Simulation summary

When SrAgZnGa (space group R3m) is calculated with MACE-MPA-0 (machine-learned potential), the lowest ω_opt(Γ) (< 0 if imaginary) is 50.85 cm^-1.

When Zn₂Pt₂Pd₃ (space group C2/m) is calculated with r2SCAN, the L* is 83, the a* coordinate in CIELAB color space is 1, the b* value is 4 and the chroma C* is 4.

We ran r2SCAN on Co₁₁Y₃B₄ (space group P6/mmm) and found that its E_above_hull is 46 meV/atom, its E_coh per atom is 5.23 eV atom⁻¹ and its ρ is 7.49 g/cm3.

We ran r2SCAN on lanthanum diselenide (LaSe₂) (space group C2/m) and found that its volume per atom is 29.8 Å³/atom.

We ran r2SCAN on Ti3Pd2CdO (space group Fd-3m) and found that its volume per atom is 14.7 Å³/atom.

We ran r2SCAN+rVV10 on SnTl₂RbBr₅ (space group Cmcm) and found that its EFG Vzz (Sn) is 3.14 ×10²¹ V/m² and its asymmetry parameter η of the Sn EFG tensor is 0.37.

When Al_Sn in strontium tin oxide (SrSnO₃) (space group Imma) (growth conditions giving the lowest defect formation energy) is calculated with r2SCAN with HSE06 band edges (remark: further charges may be stable; The perfect crystal gains by a distortion that a defect or a carrier set off in another calculation, so it is probably unstable at 0 K, and these numbers are for the undistorted form), the formation energy at the VBM for charge state -1 is 2.65 eV.

We ran HSE06 on Y on Zr's site next to Y on Zr's site in ZrSiO4 (space group I41/amd) (remark: shallow levels aren't counted) and found that its maximum stable defect charge q is 0 e and its minimum stable charge is -2 e.

When NH₄B₃H₈ (space group Cmcm) is calculated with r2SCAN+rVV10, the ΔEf is -0.17 eV atom⁻¹.

When BaMg₃P₄O₁₄ (space group P2₁/c) is calculated with r2SCAN, the calculated minimum vertical gap between the valence and conduction bands is 6.16 eV.

When Imma Zn2SnO4(010) [spinel (110)] on P4/nmm LaCuOSe(100) is calculated with r2SCAN+rVV10 with HSE06 band edges, the valence band offset ΔEv (positive if lower in the substrate) is -1.86 eV and the conduction band offset ΔEc (positive if lower in the substrate) is -1.67 eV.

We ran HSE06 on the (101) surface plane of LiK₃Si₄ (space group Pnma) (2 K termination above K, from the bulk band edges) and found that its VBM depth below vacuum is 2.99 eV.

We ran r2SCAN on SrLiB₉O₁₅ (space group R3c) and found that its volume per atom is 11.0 Å³/atom. In the lab, SrLiB9O15 (R3c) shows a volume of 10.98 Å³/atom (diffraction).

When chromium dinitride (CrN₂) (space group P6₃/mmc) is calculated with r2SCAN, the percentage of the positive CTE contribution offset by negative-Grüneisen modes at 300 K (r2SCAN) is 0.00 %, the direction-averaged CLTE at 300 K (full QHA with r2SCAN) is 3.7 10⁻⁶/K and the relaxation strength for thermoelastic damping (TED) at 300 K from r2SCAN is 4.05 parts per thousand.

We ran r2SCAN on Sn₃NiSc (space group Cmmm) and found that its Fermi-level density of states g(EF) in the presence of SOC is 0.32 per eV per atom.

When GaPdCr₆ (space group Pm3̄) is calculated with PBEsol, the ΔEf is 0.05 eV atom⁻¹.